* ZnIn<sub>2</sub> in Fm-3m, cubic: DFT (r2SCAN) wavenumber of the lowest-lying optical phonon at the Brillouin zone centre (negative if imaginary) 100.8 cm-1, e-ph coupling constant 0.569, conduction-electron mean free path at 300 K 11.25 nm
* rock-salt titanium(III) nitride in Fm-3m, cubic, -1.2% uniaxial strain parallel to [110]: SevenNet-0 (machine-learned potential) wavenumber of the lowest-lying optical phonon at the Brillouin zone centre (negative if imaginary) 490.1 cm-1
* LiInO2 in I41/amd, -1.5% biaxial strain in the (001) plane: DFT (PBEsol) wavenumber of the lowest-lying optical phonon at the Brillouin zone centre (negative if imaginary) 121.7 cm-1, mean clamped-ion dielectric constant 4.322, directionally averaged long-wavelength refractive index 2.079, Δn (n<sub>e</sub> − n<sub>o</sub>) 0.005
* NaBiTe<sub>2</sub> in R-3m, rhombohedral: DFT (PBEsol) wavenumber of the lowest-lying optical phonon at the Brillouin zone centre (negative if imaginary) 72.17 cm-1, directionally averaged lattice thermal conductivity κ<sub>L</sub> at 300 K 1.274 W/m-K, basal-plane (⊥ c) lattice thermal conductivity at T = 300 K 1.464 W/m-K, phonon thermal conductivity along the c-axis at 300 K 0.894 W/m-K, mean phonon thermal conductivity κ<sub>ph</sub> at 300 K, excluding phonon-isotope scattering 1.282 W/m-K; vs experiment: NaBiTe2 (alloy, Fm-3m): thermal conductivity 0.64 W/(m K) (300 K)
* ordered Ta<sub>0.5</sub>Nb<sub>0.5</sub>Si<sub>2</sub> in P4/mmm, tetragonal: DFT (PBEsol) wavenumber of the lowest-lying optical phonon at the Brillouin zone centre (negative if imaginary) 156.9 cm-1, phonon-limited basal-plane resistivity at 300 K 9.956 μΩ·cm, ρ<sub>ph</sub>(300 K) along c 12.68 μΩ·cm, e-ph coupling constant 0.283, conduction-electron mean free path at 300 K 12.38 nm
* MgCaO2 in R-3m: rigid-ion Morse (force field) wavenumber of the lowest-lying optical phonon at the Brillouin zone centre (negative if imaginary) 194.0 cm-1
* vacancy-ordered double perovskite cesium hexachlorotellurate(IV) in Fm-3m, cubic: DFT (PBEsol) wavenumber of the lowest-lying optical phonon at the Brillouin zone centre (negative if imaginary) 42.81 cm-1
* Al2BP3 in I-4m2, -0.5% uniaxial strain along [100]: DFT (PBEsol) wavenumber of the lowest-lying optical phonon at the Brillouin zone centre (negative if imaginary) 117.2 cm-1, directionally averaged lattice thermal conductivity κ<sub>L</sub> at 300 K 44.60 W/m-K, basal-plane (⊥ c) lattice thermal conductivity at T = 300 K 49.93 W/m-K, mean phonon thermal conductivity κ<sub>ph</sub> at 300 K, excluding phonon-isotope scattering 44.95 W/m-K
* NiAgCu<sub>2</sub> in P4/mmm, tetragonal: DFT (PBEsol) wavenumber of the lowest-lying optical phonon at the Brillouin zone centre (negative if imaginary) 130.8 cm-1, phonon-limited basal-plane resistivity at 300 K 3.290 μΩ·cm, ρ<sub>ph</sub>(300 K) along c 2.996 μΩ·cm, e-ph coupling constant 0.099, conduction-electron mean free path at 300 K 29.81 nm
* ordered Sc<sub>0.5</sub>Al<sub>0.5</sub>N in R3m, rhombohedral: DFT (PBEsol) wavenumber of the lowest-lying optical phonon at the Brillouin zone centre (negative if imaginary) 161.6 cm-1, directionally averaged lattice thermal conductivity κ<sub>L</sub> at 300 K 77.63 W/m-K, basal-plane (⊥ c) lattice thermal conductivity at T = 300 K 91.06 W/m-K, phonon thermal conductivity along the c-axis at 300 K 50.78 W/m-K, mean phonon thermal conductivity κ<sub>ph</sub> at 300 K, excluding phonon-isotope scattering 77.69 W/m-K
* anatase (titanium(IV) oxide), (001)-plane biaxial strain: +1%: DFT (PBEsol) wavenumber of the lowest-lying optical phonon at the Brillouin zone centre (negative if imaginary) 121.5 cm-1, directionally averaged lattice thermal conductivity κ<sub>L</sub> at 300 K 8.075 W/m-K, basal-plane (⊥ c) lattice thermal conductivity at T = 300 K 9.626 W/m-K, phonon thermal conductivity along the c-axis at 300 K 4.975 W/m-K, mean phonon thermal conductivity κ<sub>ph</sub> at 300 K, excluding phonon-isotope scattering 8.096 W/m-K; vs experiment: TiO2 (I41/amd): thermal conductivity 13.9 W/(m K) (film, 345 nm, in the basal plane, 295 K, beam-offset time-domain thermoreflectance), thermal conductivity 4.3 W/(m K) (film, 345 nm, along c, 295 K, time-domain thermoreflectance); TiO2 (anatase, I41/amd): thermal conductivity 5.7 W/(m K) (300 nm polycrystalline sputtered film, through-thickness, electrical conductivity below 3 S/m, pulsed light heating thermoreflectance)
* O3-NaScO<sub>2</sub>: DFT (PBEsol) wavenumber of the lowest-lying optical phonon at the Brillouin zone centre (negative if imaginary) 167.0 cm-1, directionally averaged lattice thermal conductivity κ<sub>L</sub> at 300 K 11.68 W/m-K, basal-plane (⊥ c) lattice thermal conductivity at T = 300 K 14.56 W/m-K, phonon thermal conductivity along the c-axis at 300 K 5.931 W/m-K, mean phonon thermal conductivity κ<sub>ph</sub> at 300 K, excluding phonon-isotope scattering 11.69 W/m-K
* boron nitride (BN), 2D slab, biaxially strained in plane by +1%: Tersoff (force field) wavenumber of the lowest-lying optical phonon at the Brillouin zone centre (negative if imaginary) 888.7 cm-1
* SnPbSi<sub>6</sub> in R3m, rhombohedral: DFT (PBE) wavenumber of the lowest-lying optical phonon at the Brillouin zone centre (negative if imaginary) 52.10 cm-1
* vanadium(II) selenide (VSe) in P6<sub>3</sub>/mmc, hexagonal: DFT (PBEsol) (remark: not the ground state) wavenumber of the lowest-lying optical phonon at the Brillouin zone centre (negative if imaginary) 141.9 cm-1
* wurtzite beryllium monosulfide in P6<sub>3</sub>mc, hexagonal: DFT (PBEsol) wavenumber of the lowest-lying optical phonon at the Brillouin zone centre (negative if imaginary) 156.8 cm-1, directionally averaged lattice thermal conductivity κ<sub>L</sub> at 300 K 149.7 W/m-K, basal-plane (⊥ c) lattice thermal conductivity at T = 300 K 153.8 W/m-K, phonon thermal conductivity along the c-axis at 300 K 141.4 W/m-K, mean phonon thermal conductivity κ<sub>ph</sub> at 300 K, excluding phonon-isotope scattering 162.7 W/m-K